First-principles data

At the r2SCAN level, MgHfRhCu (space group F-43m) shows an absorption cross section per unit volume of a small sphere in water from 400 to 700 nm of 18 μm²/μm³ and an absorption cross section per unit volume of a small sphere in water from 700 to 1350 nm of 8.1 μm²/μm³. At the r2SCAN level, SmRhO3 (space group Pnma) shows an average Bader charge of Sm of 2.21 e, an average Bader charge of Rh of 1.30 e and an average Bader charge of O of -1.17 e. At the PBEsol level, HfNi4Ga (space group Cmmm) shows a compression modulus of 196 GPa. According to r2SCAN, FeB4 (space group Pnnm) has an average interband ε₂ between 800 and 2500 nm of 18. At the r2SCAN level, MnNi3 (space group Cmmm) shows a ⟨V_Bader⟩(Mn) of 10.3 Å³ and a ⟨V_Bader⟩(Ni) of 11.6 Å³. At the r2SCAN level, BaSi2O5 (space group C2/c) (at 300 K) shows a lattice thermal conductivity along the a axis within a single 100 nm grain of 1.3 W/(m K) and a κL along c in a single 100 nm grain of 0.66 W/(m K). At the r2SCAN with HSE06 band edges level, Ni on Zn's site in AgZn2AlS4 (space group I-42m) shows a zero-phonon line (ZPL) for hole capture at q = -1 of 2.20 eV, a reorganization energy for hole capture by the q = -1 defect of 0.24 eV, a mean phonon energy of the q → q + 1 hole-capture transition with q = -1 of 34 meV, a Huang–Rhys factor (lower bound) for hole capture in the -1 charge state of 7.2, a classical activation barrier to radiationless hole capture at a centre of charge -1 of 3.93 eV and a free-to-bound emission peak (radiative hole capture, initial q = -1) of 1.95 eV. At the PBEsol level, Sc4N3 (space group I4/mmm) shows a lowest optical phonon frequency at Γ (imaginary shown as negative) of 247.3 cm⁻¹, a phonon-limited basal-plane resistivity at 300 K of 23.14 μΩ-cm, a c-axis resistivity due to electron-phonon scattering at 300 K of 26.44 μΩ-cm, an electron-phonon coupling parameter of 0.241 and a mean free path of electrons at 300 K of 8.638 nm. At the an estimate of Ce³⁺'s light (PBEsol ΔSCF and a learned potential's force constants) level, Y2SiO4S (space group Pbcm) shows a predicted Stokes shift ΔS of the Ce³⁺ activator of 0.12 eV and an estimated spectral width of each of the two luminescence bands of trivalent cerium at 300 K of 145 meV. According to r2SCAN, RuCoNiAl3 (space group P4mm) has a volume of 12.2 Å3/atom. According to r2SCAN, SnGe4 (space group I41/a) has a volume of 25.2 Å3/atom. At the r2SCAN+rVV10 level, the niobium phosphide (001)/zinc fluoride (100) interface shows a shortest interatomic distance across the interface of 2.10 Å. At the r2SCAN+rVV10 level, the silver copper sulfide (110)/strontium peroxide (001) interface, coincidence cell 2 shows a work of separation of 0.384 J/m2, a shortest interatomic distance across the interface of 1.97 Å and an interface dipole of 1.22 eV. According to r2SCAN+D3(BJ), VTeSe (space group P2/m) has a magnetization M of 0.40 μB/atom. At the r2SCAN+rVV10 level, Rb3AsBr6 (space group P2_1/c) shows an arsenic electric field gradient (Vzz) of 1.06 ×10²¹ V/m², an asymmetry parameter of the electric field gradient at As of 0.14, a size of the As NMR quadrupolar coupling CQ of 7.99 MHz and a highest zero-field quadrupole resonance frequency of the As nuclei of 4.01 MHz. At the r2SCAN level, Rb2CuFe(CN)6 (space group I4/mmm) shows a rubidium electric field gradient (Vzz) of 0.84 ×10²¹ V/m², an asymmetry parameter of the electric field gradient at Rb of 0.00, a size of the Rb NMR quadrupolar coupling CQ of 2.72 MHz, a highest zero-field quadrupole resonance frequency of the Rb nuclei of 1.36 MHz, a copper electric field gradient (Vzz) of -16.2 ×10²¹ V/m² and an asymmetry parameter of the electric field gradient at Cu of 0.00. According to r2SCAN, Ba4NpZr3O12 (space group Im-3m) has a magnetization M of 0.00 μB/atom. According to r2SCAN+rVV10, MnZrSe3 (space group P2_1/m) (temp. 300 K) has a median speed of heat-carrying phonons along the lowest-κ direction of 1.4 km/s and a median lifetime of phonons carrying heat along the worst-conducting direction of 16 ps. According to r2SCAN+rVV10, CrSb2S6 (space group C2/m) has a F_vib(50 K) of 38 meV per atom, a F_vib(100 K) of 36 meV per atom, a F_vib(200 K) of 21 meV per atom, a F_vib(298 K) of -5 meV per atom, a F_vib(600 K) of -124 meV per atom and a F_vib(1000 K) of -340 meV per atom. At the PBEsol level, Sr3GaO (space group Pm-3m) shows a lowest optical phonon frequency at Γ (imaginary shown as negative) of 72.70 cm⁻¹. According to r2SCAN, Zr3Ni4Bi2Sb2 (space group I-42m) has a hole effective mass mh* in the (001) plane of 1.1 mₑ and a mh* along c of 1.2 mₑ. According to r2SCAN+U, scaled to measurement, Ca2Mg(BO3)2 (space group C2/m) has a Mn²⁺ emission energy (r2SCAN+U) of 1.80 eV. At the r2SCAN with HSE06 band edges level, the O_i defect in BaNiO2 (space group Cmcm) shows a reorganization energy for hole capture by the q = -2 defect of 0.57 eV, a mean phonon energy of the q → q + 1 hole-capture transition with q = -2 of 18 meV and a Huang–Rhys factor (lower bound) for hole capture in the -2 charge state of 31.2. At the r2SCAN + SOC level, conduction-band electrons in Ca3B2S6 (space group C2/c) shows a peak relaxation-time-normalized power factor at 300 K of 11 ×10¹⁰ W/(m K² s), a peak relaxation-time-normalized power factor at 600 K of 20 ×10¹⁰ W/(m K² s) and a peak relaxation-time-normalized power factor at 900 K of 25 ×10¹⁰ W/(m K² s).